Values from experiment

Task: give the experimental result for SiC (21R, R3m, hexagonal axes, Z = 21).
Answer: cell volume V 434.2 Å³, or 10.34 Å³ per atom

Task: give the experimental result for LiAlO2 (P41212, Z = 4, diffraction).
Answer: cell volume V 168.3 Å³, or 10.52 Å³ per atom

Task: give the experimental result for Ba3SmRu2O9 (P63/mmc, Z = 2, diffraction).
Answer: cell volume V 443.7 Å³, or 14.79 Å³ per atom

Q: What cell volume V has been measured for Cs3Cr2Cl9 (P63/mmc, 28 atoms per cell, diffraction)?
A: 809.4 Å³, or 28.91 Å³ per atom.

Q: What cell volume V has been measured for C10H10F6IN2P (C2/m, Z = 2, 170 K, diffraction)?
A: 745.9 Å³, or 12.43 Å³ per atom.

Q: What cell volume V has been measured for LiAg (CsCl type, Pm-3m, Z = 1)?
A: 31.79 Å³, or 15.90 Å³ per atom.

Q: What cell volume V has been measured for Y2Ge2O7 (Er2Ge2O7 type, P41212, Z = 4, X-ray powder diffraction)?
A: 573 Å³, or 13.02 Å³ per atom.

Task: give the experimental result for MnH11C5NO6 (Cc, 96 atoms per cell, diffraction).
Answer: cell volume V 912.3 Å³, or 9.50 Å³ per atom

Q: What cell volume V has been measured for Tb6Mn23 (Th6Mn23 type, Fm-3m, Z = 4)?
A: 1946 Å³, or 16.77 Å³ per atom.

Q: What cell volume V has been measured for Ir4Ge5 (Ir4Ge5 type, tetragonal, P-4c2, Z = 4)?
A: 580.2 Å³, or 16.12 Å³ per atom.

Task: give the experimental result for MnFe2O4 (H1_1 (spinel type), Fd-3m, 56 atoms per cell, diffraction).
Answer: cell volume V 627.2 Å³, or 11.20 Å³ per atom

Q: What cell volume V has been measured for MnAs3H4S6N (R3, hexagonal axes, Z = 3, 93 K, diffraction)?
A: 793.4 Å³, or 17.63 Å³ per atom.

Q: What cell volume V has been measured for BaFe2P4O14 (P-1, Z = 1, 295 K, diffraction)?
A: 280.5 Å³, or 13.36 Å³ per atom.

Task: give the experimental result for Zr3Hg (A15, Pm-3n, 8 atoms per cell).
Answer: cell volume V 171.9 Å³, or 21.48 Å³ per atom

Q: What cell volume V has been measured for AgH8C5S2O2F3 (Pca21, Z = 4, 293 K, diffraction)?
A: 1017 Å³, or 12.10 Å³ per atom.

Q: What cell volume V has been measured for NaPO3 (P21/c, Z = 8, diffraction)?
A: 519.9 Å³, or 13.00 Å³ per atom.